Calculated properties

* B2 MgAg [Pm-3m]: LDA direction-averaged CLTE at 300 K 19.19 ppm/K, heat-capacity-weighted average of the mode Grüneisen parameters at 300 K 2.050, C<sub>p</sub> at 300 K 49.12 J/(mol K), 298.15 K entropy 73.90 J/(mol K); vs measured: linear thermal expansion coefficient = 21 10⁻⁶/K (293 K), heat capacity = 48.8 J/(mol K) (290 to 373 K, mean over 17-100 C)
* rocksalt indium mononitride (InN): PBEsol direction-averaged CLTE at 300 K 11.25 ppm/K, heat-capacity-weighted average of the mode Grüneisen parameters at 300 K 2.149, C<sub>p</sub> at 300 K 43.46 J/(mol K), 298.15 K entropy 48.22 J/(mol K); vs measured: InN (hexagonal, P63mc): standard entropy = 43.5 J/(mol K) (298 K); InN (wurtzite, P63mc): linear thermal expansion coefficient = 3.8 10⁻⁶/K (298 K), heat capacity = 41.74 J/(mol K) (300 K, calorimetry)
* TiMo [Pm-3m]: PET-OMAD-S (machine-learned potential) direction-averaged CLTE at 300 K 9.345 ppm/K, heat-capacity-weighted average of the mode Grüneisen parameters at 300 K 1.773, C<sub>p</sub> at 300 K 47.52 J/(mol K), 298.15 K entropy 64.72 J/(mol K)
* tetragonal Li<sub>2</sub>MgZnAs<sub>2</sub> [P-4m2]: PET-OMAD-S (machine-learned potential) direction-averaged CLTE at 300 K 18.11 ppm/K, heat-capacity-weighted average of the mode Grüneisen parameters at 300 K 1.383, C<sub>p</sub> at 300 K 138.18 J/(mol K), 298.15 K entropy 172.26 J/(mol K)
* zinc-blende ZnS [F-43m]: PBEsol direction-averaged CLTE at 300 K 6.492 ppm/K, heat-capacity-weighted average of the mode Grüneisen parameters at 300 K 0.799, C<sub>p</sub> at 300 K 45.12 J/(mol K), 298.15 K entropy 58.46 J/(mol K); vs measured: linear thermal expansion coefficient = 6.6 10⁻⁶/K (zinc blende, 298 K), Grüneisen parameter = -0.14 (zincblende, low-temperature limit, from thermal expansion), heat capacity = 11 cal/(mol K) (sphalerite, 298 K), standard entropy = 57.7 J/(mol K) (298 K, more stable of two crystalline forms)
* rock-salt RbH [Fm-3m]: PBEsol (remark: doubtful) direction-averaged CLTE at 300 K 37.47 ppm/K, heat-capacity-weighted average of the mode Grüneisen parameters at 300 K 1.128, C<sub>p</sub> at 300 K 40.60 J/(mol K), 298.15 K entropy 62.96 J/(mol K)
* Mg2AgRh [Fm-3m]: PET-OMAD-S (machine-learned potential) direction-averaged CLTE at 300 K 16.86 ppm/K, heat-capacity-weighted average of the mode Grüneisen parameters at 300 K 1.961, C<sub>p</sub> at 300 K 95.44 J/(mol K), 298.15 K entropy 132.92 J/(mol K)
* B2 TiFe: PBEsol direction-averaged CLTE at 300 K 7.356 ppm/K, heat-capacity-weighted average of the mode Grüneisen parameters at 300 K 1.533, C<sub>p</sub> at 300 K 45.50 J/(mol K), 298.15 K entropy 48.28 J/(mol K); vs measured: heat capacity = 46.75 J/(mol K) (298 K), standard entropy = 52.72 J/(mol K) (298 K)
* B3 beryllium selenide (BeSe): PET-OMAD-S (machine-learned potential) direction-averaged CLTE at 300 K 7.134 ppm/K, heat-capacity-weighted average of the mode Grüneisen parameters at 300 K 0.837, C<sub>p</sub> at 300 K 39.68 J/(mol K), 298.15 K entropy 43.68 J/(mol K)
* fcc copper (Cu): PET-OMAD-S (machine-learned potential) direction-averaged CLTE at 300 K 15.73 ppm/K, heat-capacity-weighted average of the mode Grüneisen parameters at 300 K 2.082, C<sub>p</sub> at 300 K 24.19 J/(mol K), 298.15 K entropy 31.73 J/(mol K); vs measured: linear thermal expansion coefficient = 16.5 10⁻⁶/K (fcc, 293 K), Grüneisen parameter = 1.96 (fcc), heat capacity = 24.3 J/(mol K) (OFHC copper), standard entropy = 33.2 J/(mol K) (298 K)
* Ta3TiC4 [Pm-3m]: PET-OMAD-S (machine-learned potential) direction-averaged CLTE at 300 K 6.222 ppm/K, heat-capacity-weighted average of the mode Grüneisen parameters at 300 K 1.933, C<sub>p</sub> at 300 K 146.08 J/(mol K), 298.15 K entropy 155.28 J/(mol K)
* half-Heusler zirconium nickel stannide (ZrNiSn) [F-43m]: PET-OMAD-S (machine-learned potential) direction-averaged CLTE at 300 K 9.203 ppm/K, heat-capacity-weighted average of the mode Grüneisen parameters at 300 K 1.655, C<sub>p</sub> at 300 K 71.34 J/(mol K), 298.15 K entropy 94.83 J/(mol K); vs measured: linear thermal expansion coefficient = 11 10⁻⁶/K (323 to 673 K, high-temperature X-ray diffraction)
* cubic Ir<sub>3</sub>Pd [Pm-3m]: PBEsol direction-averaged CLTE at 300 K 7.365 ppm/K, heat-capacity-weighted average of the mode Grüneisen parameters at 300 K 2.562, C<sub>p</sub> at 300 K 101.52 J/(mol K), 298.15 K entropy 146.60 J/(mol K)
* half-Heusler lithium zinc arsenide (LiZnAs): PBEsol direction-averaged CLTE at 300 K 16.47 ppm/K, heat-capacity-weighted average of the mode Grüneisen parameters at 300 K 1.350, C<sub>p</sub> at 300 K 69.30 J/(mol K), 298.15 K entropy 89.52 J/(mol K)
* galena (PbS) [Fm-3m]: PET-OMAD-S (machine-learned potential) direction-averaged CLTE at 300 K 22.47 ppm/K, heat-capacity-weighted average of the mode Grüneisen parameters at 300 K 2.295, C<sub>p</sub> at 300 K 50.70 J/(mol K), 298.15 K entropy 92.40 J/(mol K); vs measured: linear thermal expansion coefficient = 20.3 10⁻⁶/K (cubic), Grüneisen parameter = 1.98 (polycrystal, 320 K), heat capacity = 47.8 J/(mol K) (NaCl type, 300 K), standard entropy = 91 J/(mol K) (298 K)
* monoclinic AlBN<sub>2</sub> [Cm]: PBEsol direction-averaged CLTE at 300 K 3.413 ppm/K, heat-capacity-weighted average of the mode Grüneisen parameters at 300 K 1.007, C<sub>p</sub> at 300 K 52.16 J/(mol K), 298.15 K entropy 31.004 J/(mol K)
* rocksalt yttrium monosulphide (YS) [Fm-3m], at p = 1.5 GPa: LDA direction-averaged CLTE at 300 K 9.323 ppm/K, heat-capacity-weighted average of the mode Grüneisen parameters at 300 K 1.702, C<sub>p</sub> at 300 K 46.36 J/(mol K), 298.15 K entropy 57.10 J/(mol K)
* rocksalt caesium fluoride (CsF), at p = 2 GPa: PET-OMAD-S (machine-learned potential) direction-averaged CLTE at 300 K 23.64 ppm/K, heat-capacity-weighted average of the mode Grüneisen parameters at 300 K 1.521, C<sub>p</sub> at 300 K 49.84 J/(mol K), 298.15 K entropy 88.70 J/(mol K); vs measured: CsF (Fm-3m) at ambient pressure: linear thermal expansion coefficient = 31.7 10⁻⁶/K, Grüneisen parameter = 1.49 (expansion), heat capacity = 12.1 cal/(mol K) (298 K), standard entropy = 92.8 J/(mol K) (298.15 K, evaluated compilation)
* rocksalt scandium monophosphide (ScP): PBEsol direction-averaged CLTE at 300 K 9.294 ppm/K, heat-capacity-weighted average of the mode Grüneisen parameters at 300 K 1.440, C<sub>p</sub> at 300 K 44.42 J/(mol K), 298.15 K entropy 45.80 J/(mol K)
* tetragonal Sc<sub>2</sub>GaN<sub>3</sub> [I4/mmm]: PBEsol direction-averaged CLTE at 300 K 12.20 ppm/K, linear thermal expansivity normal to the c-axis at 300 K 15.13 ppm/K, linear thermal expansion coefficient parallel to the c axis at 300 K 6.340 ppm/K, heat-capacity-weighted average of the mode Grüneisen parameters at 300 K 2.544, C<sub>p</sub> at 300 K 120.18 J/(mol K), 298.15 K entropy 110.94 J/(mol K)
* CuAu-ordered Ga<sub>2</sub>SbAs [P-4m2]: PBEsol direction-averaged CLTE at 300 K 6.640 ppm/K, heat-capacity-weighted average of the mode Grüneisen parameters at 300 K 0.769, C<sub>p</sub> at 300 K 94.72 J/(mol K), 298.15 K entropy 144.44 J/(mol K)
* hexagonal niobium monophosphide (NbP) [P-6m2]: PET-OMAD-S (machine-learned potential) direction-averaged CLTE at 300 K 7.346 ppm/K, heat-capacity-weighted average of the mode Grüneisen parameters at 300 K 1.619, C<sub>p</sub> at 300 K 43.72 J/(mol K), 298.15 K entropy 44.94 J/(mol K)
* cubic cadmium(II) telluride (CdTe): LDA direction-averaged CLTE at 300 K 4.498 ppm/K, heat-capacity-weighted average of the mode Grüneisen parameters at 300 K 0.512, C<sub>p</sub> at 300 K 48.70 J/(mol K), 298.15 K entropy 93.00 J/(mol K); vs measured: linear thermal expansion coefficient = 4.9 10⁻⁶/K (300 K), Grüneisen parameter = 0.52 (high-temperature value, thermal expansion), heat capacity = 50.4 J/(mol K) (300 K), standard entropy = 100.4 J/(mol K) (298 K)
* rhombohedral HfZr<sub>2</sub>B<sub>6</sub> [R-3m]: PBEsol direction-averaged CLTE at 300 K 4.663 ppm/K, heat-capacity-weighted average of the mode Grüneisen parameters at 300 K 1.341, C<sub>p</sub> at 300 K 144.63 J/(mol K), 298.15 K entropy 111.24 J/(mol K)